Crystal & Symmetry & System & lab value & Method & Remark & Result \\
\hline
Ba₃P₄ & Fdd2 & - & - & r2SCAN+rVV10 & - & Ba RMS displacement per axis at 298 K 0.111 Å; P RMS displacement per axis at 298 K 0.105 Å \\
BaInTeO₆ & P312 & (11-20) slab, 8.2 Å slab & - & HISS & - & N(E) within ~0.2 eV of EF 0.436 states/eV per atom \\
Zn₃AsI₃ & Pm & - & - & DD-r2SCANH & - & calculated direct band gap 3.045 eV \\
NaBaNpBr₆ & P-31c & - & - & r2SCAN+rVV10 & - & n-type DOS effective mass 17 mₑ; CB effective density of states at room temperature 1.8e+21 cm⁻³; gap to the next-higher conduction band in the same spin channel 0.00 eV; energy separation to the opposite-spin conduction band minimum 0.79 eV; density of states effective mass of holes 9.7 mₑ; effective DOS Nv (T = 300 K) 7.6e+20 cm⁻³ \\
CH on In2Se3-down & - & - & - & r2SCAN+rVV10 & - & binding energy Eb 12.1 meV/Å^2; van der Waals gap 2.78 Å; interface dipole barrier -0.0566 eV \\
Y₂Rh₆Si & Fm-3m & - & - & r²SCAN & - & elastic tensor component C11 272 GPa; elastic tensor component C12 128 GPa; elastic tensor component C44 44.1 GPa \\
Mg₅Pt₆Al & Immm & (001) slab, 6.2 Å slab & - & r2SCAN+SOC & - & work function φ 4.2 eV \\
SrIn1.5Y0.5O4 & Pnma & random alloy & - & HSE & - & calculated band-gap energy (incl. SOC) 3.94 eV; calculated smallest direct band-gap energy Eg,dir 4.09 eV \\
Sc2InGa & P4/mmm & - & - & r²SCAN & - & imaginary part of the interband dielectric function at 3 eV 14; imaginary part of the interband dielectric function at 5 eV 11 \\
MnAlGe & Pnma & keeping the MnAlSi lattice & - & r²SCAN & - & lowest Γ-point phonon frequency excluding acoustic modes (imaginary reported as negative) 145.2 cm-1 \\
YCuTe2 & P3m1 & N on Te's site, site 1b at 1/3 2/3 0.75 & - & r2SCAN+rVV10 with HSE06 band edges & - & charge-state transition level (0/−) referenced to the VBM 0.02 eV; charge-state transition level (0/−) under the CBM 1.10 eV \\
silver(111)/tetragonal zirconia-type hafnium oxide (001) interface & - & - & - & r2SCAN+rVV10 with HSE06 band edges & - & electron injection barrier 1.50 eV \\
Co₂Te & Cmcm & - & - & r2SCAN+rVV10 & - & out-of-plane distance between a layer's outermost nuclei 5.19 Å; bulk layer spacing d 8.03 Å; shortest interatomic distance between layers 3.91 Å \\
PdS₂ & C2/m & holes & - & r2SCAN+SOC & The undoped crystal's own electrons and holes change the coefficient by 10 μV/K or more up to 10¹⁹ per cm³ at 300 K, up to 10²⁰ at 600 K and up to 10²⁰ at 900 K, and the second set's often at heavier doping and lower temperature too. Those values, of which some even have their sign reversed, hang on the gap, and on giving electrons and holes the same relaxation time. r2SCAN usually makes a gap too narrow. HSE06 gives these bands a gap of 0.84 eV & S (300 K, doping 1e+18 cm⁻³) 40 μV K⁻¹; S (300 K, doping 1e+19 cm⁻³) 331 μV K⁻¹; S (300 K, doping 1e+20 cm⁻³) 177 μV K⁻¹; S (300 K, doping 1e+21 cm⁻³) 45 μV K⁻¹ \\
K₂MoF₅ & C2/c & - & - & r2SCAN+U & - & T_MFA 9.9 K; Curie–Weiss temperature -9.2 K; energy span of the magnon dispersion 1.8 meV; max. magnon speed 1.1 km/s \\
Cs₂K₂Mg₄SbP₃ & I4mm & keeping the Cs₂K₂Mg₄SbAs₃ lattice & - & r²SCAN & - & lowest Γ-point phonon frequency excluding acoustic modes (imaginary reported as negative) 42.94 cm-1 \\
TaIrSi & Pnma & no spin & TaIrSi (Pnma): volume = 14.64 Å³/atom (diffraction) & HSE & - & cell volume per atom 15 A^3/atom \\
Pr₅Sn₃ & P6₃/mcm & - & - & r²SCAN & - & bulk modulus of elasticity 54.1 GPa \\
CuGa₃P₂Se₂ & P-4m2 & - & - & HSEsol & - & calculated direct band gap 1.508 eV \\
BaLa₂ZnO₅ & I4/mcm & - & - & r²SCAN & - & electron–LO-phonon coupling constant αe 3.05; electron polaron binding energy 176 meV; electron polaron mass 1.9 mₑ; Fröhlich electron-phonon coupling parameter for holes 3.51; polaron binding energy for holes 205 meV; m_pol (holes) 3.2 mₑ \\
TiV₂O₆ & Cm & - & - & r2SCAN+U & - & vibrational free energy at 50 K 75 meV atom⁻¹; vibrational free energy at 100 K 74 meV atom⁻¹; vibrational free energy at 200 K 68 meV atom⁻¹; vibrational free energy at 298 K 55 meV atom⁻¹; vibrational free energy at 600 K -19 meV atom⁻¹; vibrational free energy at 1000 K -171 meV atom⁻¹ \\
Ti₂Ir₂In & P4/mbm & - & - & r²SCAN & - & imaginary part of the interband dielectric function at 3 eV 20; imaginary part of the interband dielectric function at 5 eV 13 \\
FeNiPd & I4mm & - & - & r²SCAN & - & N(EF) 0.65 per eV per atom \\
C15H18N2O5 & P-1 & - & - & r2SCAN+rVV10 & - & formation energy from the elements -0.4 eV atom⁻¹ \\